When NiPS (P213) is measured, the volume is 14.16 Å³/atom (diffraction). Within r²SCAN, NiPS in No. 31 is found to have a volume of 14.6 Å³ per atom.

Within r²SCAN, CsNH2SO3 in No. 62 is found to have a formation energy of -1.23 eV per atom.

FeCoB2 in No. 26 was studied in r²SCAN, where its log moment slope with log volume equals 2.51 and its hydrostatic bulk modulus equals 275 GPa.

TiIr7 in No. 225 was studied in r²SCAN, where its formation energy equals -0.41 eV per atom.